Simulation summary

According to r²SCAN, Zr$_3$SnO$_8$ [P$\bar{4}$3m] has a mean atoms-in-molecules (AIM) basin volume for Zr of 9.9 Å^3, a mean atoms-in-molecules (AIM) basin volume for Sn of 10.1 Å^3 and a mean atoms-in-molecules (AIM) basin volume for O of 11.9 Å^3. At the PBEsol level, chalcopyrite MgSiAs$_2$ ((100) plane strained biaxially by -4.5%) shows an optical transition energy (median) of 3.953 eV, an E$_{strained}$ − E$_{unstrained}$ of 28.48 meV atom⁻¹ and a mean biaxial stress (tension positive) of -4.481 GPa. According to LAK, Y$_2$HfIr$_3$ [P4/mmm] has a mean atomic volume of 19.7 Å³ per atom. According to HSE06, LaZrSbO6 [P312] has a formation enthalpy of -2.78 eV/atom. According to r2SCAN+U, Ca$_3$Mo$_2$O$_7$ [Cc] (T = 600 K) has a lattice contribution to the thermal conductivity parallel to a of 2.6 W m⁻¹ K⁻¹, a κ$_{ph}$ ∥ b of 2.9 W m⁻¹ K⁻¹ and a κ$_L$,c of 3.1 W m⁻¹ K⁻¹. At the r²SCAN level, Ba$_2$Sr$_2$Hf$_3$Nb$_4$O$_{15}$ [P4/mbm] shows a theoretical E$_{gap}$ of 0.00 eV. At the HSE06+SOC level, hole carriers in Cd$_5$(BO$_3$)$_3$F [Cm] (remark: The holes are so heavy that they may hop rather than move in bands, which the calculation assumes) shows a maximum S²σ/τ at room temperature of 8.9 ×10¹⁰ W/(m K² s), a maximum S²σ/τ at 600 K of 9.7 ×10¹⁰ W/(m K² s) and a maximum S²σ/τ at 900 K of 10 ×10¹⁰ W/(m K² s). At the r²SCAN level, Li$_2$W$_2$O$_7$ [P$\bar{1}$] shows a theoretical E$_g$^dir of 4.12 eV and a theoretical SOC-corrected band gap of 4.03 eV. Measurements on it find an optical gap of 4.03 eV (powder, absorption onset in UV-Vis diffuse reflectance). According to r2SCAN+rVV10, Bi$_3$InTe$_6$ [R3m] has a κ-weighted median phonon MFP (r2SCAN, BTE, 300 K) of 11.8 nm, a mean κ$_{lat}$ at room temperature with no phonon–isotope scattering (r2SCAN phonon BTE) of 0.74 W m⁻¹ K⁻¹, a fractional four-phonon contribution to the inverse lifetime of heat-carrying phonons at room temperature from Boltzmann transport theory at the r2SCAN level of 13.3 % and a highest principal lattice thermal conductivity (LTC) at room temperature from an r2SCAN phonon BTE calculation of 0.95 W m⁻¹ K⁻¹. According to r2SCAN+rVV10, Pt(HF$_2$)F$_4$ [C2/m] has a site-averaged Pt spin moment (incl. induced contributions) of 1 μ_B. According to r2SCAN+rVV10, Cd$_4$ZnTe$_5$ [R3m] has a per-axis rms displacement of Cd atoms from equilibrium at 0 K of 0.049 Å, a per-axis rms displacement of Zn atoms from equilibrium at 0 K of 0.053 Å and a per-axis rms displacement of Te atoms from equilibrium at 0 K of 0.043 Å. According to a model fitted to full electron-phonon transport (PBEsol, on bands fitted to HSE06's, with spin-orbit coupling), Y2TeSe2 [Immm] has a highest direction-averaged hole power factor (PF), modeled by a fit to full matrix elements of 3.6 μW/(cm K²).